Computed values

r2SCAN+U predicts that CrRuO4 (chromium ruthenium oxide) in Cmmm has a D_calc of 5.93 g/cm³.

r2SCAN gives Y3IrCu2Al3 intermetallic in P-62m a nearest-neighbour Ir–Al distance of 2.62 Å, a nearest-neighbour Cu–Al distance of 2.75 Å and a nearest-neighbour Y–Ir distance of 2.91 Å.

r2SCAN+rVV10 and r2SCAN predicts that Sr3GeSe4 in Pmm2 has a most intense Raman peak of 59 cm-1, a percentage share of the strongest Raman line in the spectrum's area of 38, an absolute Raman scattering efficiency of the strongest line of 8100 ×10⁻⁹ per cm per sr, a total Raman scattering efficiency S of 21000 ×10⁻⁹ per cm per sr and an orientationally averaged clamped-ion permittivity of 6.66.

r2SCAN predicts that AgAu4Ge (silver gold germanide) in Amm2 has a resistivity–mean free path product along the worst axis of 15.4 ×10⁻¹⁶ Ω m².

non-SCC DFTB (tight binding) predicts that w-boron nitride has an atomic volume of 6.4 Å³ per atom. As measured, BN (F-43m) has a volume of 5.91 Å³/atom (diffraction).

PBEsol+SOC gives NpIr2 in R-3m a net magnetic moment μ of 0.00 Bohr magnetons per atom.

MACE-MPA-0 (machine-learned potential) gives ZnGa3 intermetallic in P4/mmm (+1.5% uniaxial strain along [110]) (remark: doubtful: it relaxed to a cell whose proportions differ from the given one's by over 8%) an atomic volume of 18.0 Å³ per atom.

r2SCAN+SOC predicts that electrons as charge carriers in lithium caesium sulphate in Pnma has a maximum PF/τ at 300 K of 3.0 ×10¹⁰ W/(m K² s), a maximum PF/τ at 600 K of 8.2 ×10¹⁰ W/(m K² s) and a maximum PF/τ at 900 K of 15 ×10¹⁰ W/(m K² s).

r2SCAN+rVV10 predicts that Na3TlCe2Se6 in C2/m has a mean Bader basin volume V_Bader of Na of 9.7 Å3, a mean Bader basin volume V_Bader of Tl of 23.5 Å3, a mean Bader basin volume V_Bader of Ce of 20.5 Å3 and a mean Bader basin volume V_Bader of Se of 37.5 Å3.

r2SCAN predicts that CrNiRhPt in Pmmm has a principal component of the electric field gradient at the chromium site of -0.92 ×10²¹ V/m², a Cr NQCC (absolute value) of 3.34 MHz, a highest nuclear quadrupole resonance frequency of chromium of 1.71 MHz and a principal component of the electric field gradient at the nickel site of -1.46 ×10²¹ V/m².

r2SCAN+rVV10, against HSE06's band edges gives interstitial hydrogen (H(i)) in GaAl6Sb7 (gallium aluminum antimonide) in P63 a donor ionization energy ΔE_D from the conduction band edge of 1.10 eV, an acceptor CTL w.r.t. VBM of 0.39 eV, a depth of the defect's deepest level from the nearer band edge of 0.39 eV and a defect formation energy of interstitial hydrogen in the +1 charge state for E_F at the top of the valence band of 1.56 eV.

r2SCAN predicts that SmMgPt intermetallic in P-62m has a λ at the reflectance dip of 390 nm and a reflectivity at the bottom of the spectral dip of 36 %.

r2SCAN+rVV10 predicts that a (110)-oriented surface of K2Se2O7 in C2/c has a surface energy of 0.34 J m-2.

r2SCAN predicts that SrPtAgGa2 in P4/nmm has a width of the photon-energy range with hyperbolic dispersion of 0.00 eV and an average interband contribution to Im(ε) in the 800–2500 nm range of 41.

r2SCAN gives PdPt2Te4 (palladium platinum telluride) in C2/m a Pd 4d PDOS at E_F (states/eV/Pd atom) of 0.22, a Pt 5d PDOS at E_F (states/eV/Pt atom) of 0.27, a Te 5s PDOS at E_F (states/eV/Te atom) of 0.035 and a Te 5p PDOS at E_F (states/eV/Te atom) of 0.36.

r2SCAN+SOC predicts that holes in HfTiSe4 in P2/m (remark: The undoped crystal's own electrons and holes change the coefficient by 10 μV/K or more up to 10¹⁹ per cm³ at 300 K, up to 10²⁰ at 600 K and up to 10²⁰ at 900 K, and the second set's often at heavier doping and lower temperature too. Those values hang on the overlap, and on giving electrons and holes the same relaxation time. r2SCAN can close a real gap. HSE06 gives these bands a gap of 0.27 eV) has a maximum PF/τ at 300 K of 5.6 ×10¹⁰ W/(m K² s), a maximum PF/τ at 600 K of 16 ×10¹⁰ W/(m K² s) and a maximum PF/τ at 900 K of 31 ×10¹⁰ W/(m K² s).